DFT results

HSE06+D3 predicts that Hg3ZrSe2Cl6 (P21/c) has a computed band gap of 3.8 eV.
HSE06 hybrid DFT predicts that KLiTe (P4/nmm) (uniaxial strain ∥ [001]: +2%) has a computed band gap of 3.2 eV.
HSE06 hybrid DFT predicts that Rb2GeBr2Cl2 (I4/mmm) has a computed band gap of 1.6 eV.
MS2 predicts that ordered Mg0.5Zn0.5Se (P3m1) ((0001) plane strained biaxially by +1%) has a computed band gap of 2.1 eV.
When unstrained BP (F-43m) is measured, the band gap is 2.0 eV (300 K). GW (G₀W₀@PBE) predicts that wurtzite BP ((11-20) plane strained biaxially by +0.8%) has a computed band gap of 1.6 eV.
Experimentally, BaTiO3 (perovskite) has a band gap of 3.2 eV (approximate, undoped). HSE06 hybrid DFT predicts that rhombohedral BaTiO3 (R3m) (under 7.5 GPa) has a computed band gap of 3.4 eV.
HSE06 hybrid DFT predicts that Ra2AuAs (Fm-3m) has a computed band gap of 1.0 eV.
GW (G₀W₀@PBE) gives ordered Ga0.5Al0.5N (R-3m) (under 3 GPa) a computed band gap of 3.8 eV.
r²SCANh gives monoclinic BaBiO3 (C2/m) a computed band gap of 0.9 eV.
HSE06 hybrid DFT predicts that KSnP (P63mc) has a computed band gap of 1.5 eV.
When AgBiS2 (phase not stated) is measured, the optical gap is 0.9 eV (reflectivity). DD-r²SCANH with spin-orbit coupling predicts that AgBiS2 (Fd-3m) has a computed band gap of 0.8 eV.
Experimentally, PbV2O6 (Pnma) has a band gap of 2.6 eV. HSE06 hybrid DFT predicts that PbV2O6 (C2/m) has a computed band gap of 3.4 eV.
r2SCAN meta-GGA gives Na5TiN3 (P-62m) a computed band gap of 0.0 eV.
optB86b-vdW gives Li2BiTa3S6 (C2/m) a computed band gap of 0.0 eV.
Experimentally, unstrained Nb (Im-3m) has a band gap of 0 eV (a metal, no gap). DFT-LDA predicts that Nb (Im-3m) (+1.5% biaxial strain parallel to (001), zero out-of-plane strain) has a computed band gap of 0.0 eV.
HSE06 hybrid DFT predicts that CsClF2 (R-3m) has a computed band gap of 5.6 eV.
DFT (PBE) gives YPt3 (Pm-3m) (at the lattice parameters of ScPt3) a computed band gap of 0.0 eV.
r²SCAN+rVV10 gives ordered AlP0.25Sb0.75 (R3m) a computed band gap of 0.6 eV.
HSE06 hybrid DFT predicts that CuSi4P3 (Pc) has a computed band gap of 0.7 eV.
HSE06 hybrid DFT gives Li5MgPbBi (R3m) a computed band gap of 0.1 eV.
In experiments on KYS2 (R-3m), the band gap is 4.01 eV (doped, band edge in photoluminescence excitation). DFT (PBEsol) predicts that KYS2 (R-3m) (at 4 GPa) has a computed band gap of 2.0 eV.
When GaAs (F-43m) is measured, the band gap is 1.42 eV (300 K). GW (G₀W₀@PBEsol) gives zinc blende GaAs (F-43m) a computed band gap of 1.2 eV.
HSE06 hybrid DFT predicts that BiIrS3 (Pnma) has a computed band gap of 1.1 eV.
r²SCAN+rVV10 gives YCu3O6 (R-3m) (nonmagnetic calculation) a computed band gap of 0.1 eV.
PBE0 gives ordered Si0.5Ge0.25Sn0.25 (Pmm2) (+4.5% shear deformation between [100] and [001]) a computed band gap of 1.0 eV.
HSEsol gives Cs3Ag2SnAs3 (P-62m) a computed band gap of 0.4 eV.
Experimentally, ZrAl (Cmcm) has a band gap of 0 eV (metallic, no gap). LAK predicts that ZrAl (P4/mmm) has a computed band gap of 0.0 eV.
HSE06 hybrid DFT predicts that Tl2CdF4 (P-3m1) has a computed band gap of 4.0 eV.
HSE06 hybrid DFT predicts that Rb2NaMnF6 (I4/mmm) has a computed band gap of 3.6 eV.
HSE06 hybrid DFT predicts that Mg3TiN3F (R3m) has a computed band gap of 2.8 eV.
HSE06 hybrid DFT gives SrZn2As2 (P-3m1) a computed band gap of 1.2 eV.
DFT (PBE) gives a two-dimensional crystal of Pb3SO6 a computed band gap of 2.8 eV.